CrPt<sub>3</sub> (space group #194), AFM ↑↓↑↓ by DFT-LDA → max. atomic spin moment m<sub>s</sub> 2.204 μB; vs observed: CrPt3 (Pm-3m): ordered moment 2.88 μB (for Cr, polarized neutron diffraction)
BeCsMnS<sub>3</sub> (space group #63) by r2SCAN shifted to the HSE06 gap → index of refraction along a at a wavelength of 589 nm 3.44, refractive index at 589 nm for light polarized along b 2.39, index of refraction for c-polarized light (589 nm) 2.53
NdNi2P2 (space group I4/mmm) by r²SCAN → shear modulus G 87.4 GPa, E 217 GPa, lateral contraction ratio ν 0.24, density 7.28 g/cm3, bulk modulus 138 GPa, universal elastic anisotropy index 0.37
Sb<sub>2</sub>Se<sub>2</sub>Te (space group #166), nickel at the antimony position (Ni<sub>Sb</sub>), substituted fraction x = 1/26 by r2SCAN+rVV10 → substitutional energy 0.6 eV
As<sub>3</sub>In<sub>5</sub>Se<sub>3</sub> (space group #25) by r2SCAN+rVV10 and r2SCAN (remark: signs depend on the cell's orientation) → piezoelectric charge coefficient d15 -5.2 pC/N, piezoelectric charge coefficient d24 -11.8 pC/N, piezoelectric charge coefficient d31 0.3 pC/N, piezoelectric charge coefficient d32 -1.1 pC/N, piezoelectric charge coefficient d33 -0.1 pC/N
Tl4CdHgSe4 (space group P2/m) by DFT-LDA → E<sub>onset</sub> (α = 10 μm⁻¹) 1.304 eV, 589 nm reflectivity 44.01 %, n(589 nm) 4.163, extinction coefficient k at 589 nm 1.757, n(193 nm) 0.976, extinction coefficient k at 193 nm 1.773
In<sub>2</sub>O<sub>6</sub>Zn<sub>3</sub> (space group #160) by r²SCAN → low-frequency dielectric constant 14
AlHf<sub>2</sub>Rh<sub>5</sub> (space group #55) by r²SCAN → Im ε<sub>inter</sub> at ħω = 3 eV 20, Im ε<sub>inter</sub> at ħω = 5 eV 12
LaPtSi (space group #109) by r²SCAN → bandwidth of hyperbolic dispersion 0.00 eV, average interband ε₂ between 800 and 2500 nm 36
Li<sub>4</sub>Sb<sub>2</sub>Sr (space group #166) by r²SCAN → hull distance 0.0 meV atom⁻¹, cohesive energy per atom 2.80 eV atom⁻¹, density 3.66 g/cm3, formation energy with SOC -0.918 eV atom⁻¹
C9H16B10N2 (space group P-1) by r2SCAN+rVV10 → m<sub>e</sub>* (DOS) 3.0 m_0, conduction band effective density of states N<sub>c</sub> at 300 K 1.3e+20 per cm³, E<sub>CB2</sub> − E<sub>CB1</sub> 0.13 eV, valence-band hole effective mass 7.9 m_0, valence-band density-of-states effective mass 7.4 m_0, 300 K effective density of valence-band states N<sub>V</sub> 5e+20 per cm³
Ca<sub>4</sub>F<sub>3</sub>O<sub>24</sub>Pb<sub>3</sub>Ta<sub>5</sub>Ti<sub>3</sub> (space group #1) by HSE → calculated band-gap energy 3.6 eV